Computed values

crystal, space group, system, method, remark, average volume per atom [Å^3/atom], experimental value
TlLaS₂, "R3̄m, no. 166", -, r2SCANh, -, 29.4, -
ordered TiAuAl₀.₇₅In₀.₂₅, "Imm2, no. 44", -, DFT-PBEsol, -, 16.5, -
C₁₂H₈CdI₂N₄O, "P2₁, no. 4", -, r2SCAN+rVV10, -, 14.1, -
Hf₁₅NbGe₁₆, "Cm, no. 8", -, DFT (LDA), -, 17.2, -
Mo₂CoPt₅, "Amm2, no. 38", -, DFT-r2SCAN, -, 14.8, -
ordered Ga₀.₂₅Al₀.₇₅N, "Pm, no. 6", -, CHGNet 0.3.0 (machine-learned potential), -, 10.9, -
AgBC₄N₄, "P4̄3m, no. 215", pressure: 3 GPa, vdW-DF-cx, -, 17.9, -
C₆H₈B₂O₄, "P1̄, no. 2", (010) in-plane biaxial strain of -1.2%, r2SCAN+D3(BJ), -, 8.6, "unstrained C6H8B2O4 (P-1): volume 9.30 Å³/atom (293 K, diffraction)"
ordered CdTe₀.₇₅S₀.₂₅, "Amm2, no. 38", -, DFT-PBEsol, doubtful: two programs disagree under PBEsol, 33.3, -
Rb₄HCl₃, "Cmmm, no. 65", -, MACE-MPA-0 (machine-learned potential), -, 35.0, -
CrCo₃, "Pm3̄m, no. 221", -, rVV10, -, 10.7, -
Dy₅Ge₃B, "P6₃/mcm, no. 193", -, DFT-r2SCAN, -, 22.6, -
In2SeS, Imm2, -, PET-OMAD-S+D3(BJ) (machine-learned potential), -, 26.1, -
NaMgMnCl6, C2/c, -, r2SCAN+U, -, 23.6, -
PdAuSn₄, "P4/mmm, no. 123", -, DFT-r2SCAN, -, 24.1, -
ordered Rb₀.₅Cs₂.₅P, "P3m1, no. 156", -, DFT-HSE06, -, 45.9, -
CaPd₃Sn, "Cmcm, no. 63", -, DFT-r2SCAN, -, 19.5, -
LaPt₂Cu, "R3̄m, no. 166", -, DFT-r2SCAN, -, 18.4, -
Pt₆Zn₂N, "Fm3̄m, no. 225", -, DFT-PBEsol, -, 14.2, -
CsNa2Bi, R-3m, -, DFT-HSE06, -, 40.8, -
monoclinic LiBO₂, -, -, DFT-r2SCAN, -, 9.3, volume 9.26 Å³/atom (diffraction)
NbZnPt₂, "P4/mmm, no. 123", -, DFT-r2SCAN, -, 15.5, -
Sr₂MgWO₆, "P2₁/c, no. 14", -, DFT-r2SCAN, -, 12.4, -
ZnGa₂GeN₄, "I4̄2m, no. 121", -, DFT-r2SCAN, -, 11.3, -
LaPdGa₃, "I4̄m2, no. 119", -, DFT-r2SCAN, -, 19.7, -
LiCuMn2O6, Cm, -, r2SCAN+U, -, 12.1, -
Y₂Sc₃, "I4/mmm, no. 139", -, DFT-r2SCAN, -, 28.7, -
C14H14B2N2O12Pt, P-1, -, rVV10, -, 9.8, "volume 10.03 Å³/atom (173 K, diffraction)"
Sc₅PSe₄, "I4/m, no. 87", pressure: 4 GPa, DFT-PBEsol, -, 18.7, -
PtCoO₂ delafossite, -, -, SCAN, -, 10.1, -
FeN₄, "P1̄, no. 2", (001) in-plane biaxial strain of -1%, PET-OMat-S (machine-learned potential), -, 7.3, -
CaCoZnGa2, P4/mmm, -, DFT-r2SCAN, -, 18.8, -